Calculated properties

When Li<sub>3</sub>BaHg<sub>2</sub> (P6/mmm, hexagonal) is calculated with DFT (PBEsol), the mean atomic volume is 23.8 Å^3/atom.
When dilithium telluride (Li<sub>2</sub>Te) (P-43m, cubic) is calculated with hybrid DFT (HSE06), the mean atomic volume is 21.6 Å^3/atom. In the lab, Li2Te (Fm-3m) shows a volume of 22.93 Å³/atom (diffraction).
We ran PET-OMat-S (machine-learned potential) on ordered Sc<sub>0.5</sub>In<sub>0.5</sub>N (R3m, rhombohedral) (+2.25% [11-20] uniaxial strain) and found that its energy relative to the unstrained structure is 3.364 meV atom⁻¹ and its uniaxial stress (+ tensile, − compressive) is 3.054 GPa.
When BaAuBi (P6<sub>3</sub>/mmc, hexagonal) is calculated with r2SCAN+rVV10, the mean atomic volume is 32.2 Å^3/atom. As measured, it has a volume of 31.84 Å³/atom (diffraction).
We ran DFT (PBE) on CsCl-type terbium monotelluride (remark: 4f moments left out) and found that its total magnetic moment per atom is 0.25 μB/atom.
When CdFeF4 (I41/amd) is calculated with DFT (r2SCAN), the total magnetic moment per atom is 0.00 μB/atom.
We ran r2SCAN+U+rVV10 on stibivanite (VSb2O5) (C2/c) and found that its total magnetic moment per atom is 0.00 μB/atom.
We ran r2SCAN+rVV10 on LiInGe<sub>2</sub>P<sub>4</sub> (I-4, tetragonal) and found that its mean atomic volume is 21.2 Å^3/atom.
When hexagonal close-packed titanium ((0001) in-plane biaxial strain of +1.6%) is calculated with GFN1-xTB (tight binding), the minimum optical phonon frequency ω<sub>min</sub> at the Γ point (imaginary modes negative) is 155.1 cm-1.
We ran r2SCAN0 on lithium hexafluorohafnate (Li<sub>2</sub>HfF<sub>6</sub>) (P-31m, trigonal) and found that its formation enthalpy is -3.81 eV per atom.
When Ba2MgTeO6 (Fm-3m) is calculated with hybrid DFT (HSE06), the calculated band gap E<sub>g</sub> is 4.11 eV.
When aluminum oxide hydroxide (AlO(OH)) (R3m, rhombohedral) is calculated with DFT (r2SCAN), the calculated minimum vertical gap between the valence and conduction bands is 6.91 eV.
When ordered Ga<sub>0.5</sub>Al<sub>0.5</sub>Cl<sub>2</sub> (Pnna, orthorhombic) is calculated with r2SCAN+rVV10, the formation enthalpy is -1.52 eV per atom.
We ran r2SCAN+rVV10 on La2MgPdO6 (R-3) and found that its calculated minimum vertical gap between the valence and conduction bands is 2.20 eV.
We ran DFT (r2SCAN) on InGeP (P3m1, trigonal) and found that its formation enthalpy is -0.22 eV per atom.
We ran DFT (r2SCAN) on CsPd3Se3S (P3m1) and found that its formation enthalpy is -0.58 eV per atom.
We ran anisotropic Eliashberg theory in PBEsol on niobium monophosphide (NbP) (P6<sub>3</sub>/mmc, hexagonal) and found that its critical temperature within the anisotropic Migdal–Eliashberg formalism is 0.1 K.
We ran DFT-LDA on calcium carbodiimide (CaCN<sub>2</sub>) (R-3m, rhombohedral) and found that its incompressibility is 83 GPa.
We ran DFT (r2SCAN) on AgP2O6 (P21) and found that its mass density is 2.97 g/cc, its energy above the convex hull of competing phases is 46 meV atom⁻¹ and its atomisation energy per atom is 4.72 eV per atom.
We ran DFT (r2SCAN) on Cs<sub>2</sub>MnPdF<sub>6</sub> (Fm-3m, cubic) and found that its mass density is 5.52 g/cc, its energy above the convex hull of competing phases is 140 meV atom⁻¹ and its atomisation energy per atom is 3.98 eV per atom.
When ordered Sc<sub>0.25</sub>In<sub>0.25</sub>Al<sub>0.5</sub>N (I-4, tetragonal) (+2.4% [001] uniaxial strain) is calculated with DFT (PBEsol), the ⟨ε<sub>⊥</sub>⟩ is -0.905 %.
We ran DFT (PBEsol) on ordered Sc<sub>0.5</sub>Al<sub>0.5</sub>N (C2/m, monoclinic) ((010) in-plane biaxial strain of -0.8%) and found that its static relative permittivity is 37.3.
We ran DFT (r2SCAN) on UIr2BeSi (P4/nmm) and found that its mass density is 14.02 g/cc, its energy above the convex hull of competing phases is -19 meV atom⁻¹, its atomisation energy per atom is 6.47 eV per atom and its density of states at the Fermi level is 0.37 per eV per atom.
When Sn<sub>2</sub>Sb<sub>12</sub>P<sub>7</sub> (P-3, trigonal) is calculated with DFT (r2SCAN), the mean atomic volume is 29.8 Å^3/atom.
We ran DFT (r2SCAN) on AlZrF<sub>7</sub> (Cmme, orthorhombic) and found that its formation enthalpy is -3.93 eV per atom.
We ran hybrid DFT (HSE06) on zinc selenite (ZnSeO<sub>3</sub>) (Pnma, orthorhombic) and found that its calculated minimum vertical gap between the valence and conduction bands is 5.36 eV, its mass density is 5.51 g/cc and its energy above the convex hull of competing phases is 71 meV atom⁻¹. In the lab, ZnSeO3 (β) shows a density of 4.71 g/cm³.
We ran r2SCAN+rVV10 on TlThI (P4/nmm, tetragonal) and found that its formation enthalpy is -0.54 eV per atom.
We ran DFT (PBEsol) on ThRu<sub>2</sub>SiC (Cmcm, orthorhombic) (wavelength: 450, thickness: 10) and found that its smallest eigenvalue of the plasma frequency tensor is 2.47 eV, its reflectivity R(λ = 450 nm) is 53 %, its localized surface plasmon resonance quality factor −ε<sub>1</sub>/ε<sub>2</sub> at 450 nm is 0.00, its L* is 77, its CIELAB red–green component is 0.00 and its b* is -1.
When PbBiFeS<sub>4</sub> (P2<sub>1</sub>, monoclinic) is calculated with a learned potential, on a structure that the potential relaxed and DFT didn't, the volume of the MLFF-optimized structure without DFT optimization is 23.61 Å^3/atom, the energy of formation ΔE<sub>f</sub> from a machine-learned interatomic potential at the geometry optimized with that potential rather than DFT is -0.345 eV per atom and the ML-potential decomposition energy (negative if stable, structure relaxed by the potential and not by DFT) is 132 meV atom⁻¹.
We ran DFT (r2SCAN) on La2O2Te (P-3m1) and found that its formation enthalpy is -3.20 eV per atom.
When Cs<sub>3</sub>Pb<sub>2</sub>F<sub>9</sub> (R3m, rhombohedral) is calculated with hybrid DFT (HSE06), the calculated minimum vertical gap between the valence and conduction bands is 2.94 eV.
When Y<sub>5</sub>Ge<sub>3</sub> (P6<sub>3</sub>/mcm, hexagonal) is calculated with r2SCAN, from the Fermi surface, the ⟨ω<sub>p</sub>⟩ is 1.64 eV.